Computed values

L10 NiFe [P4/mmm] | DFT (LDA) | cell volume per atom: 10 Å³/atom; vs lab value: volume 11.49 Å³/atom (diffraction)
Y5Ag2Bi [I4/mcm] | DFT-r2SCAN | interband part of Im ε(ω) at a photon energy of 3 eV: 8.5 | interband part of Im ε(ω) at a photon energy of 5 eV: 7.0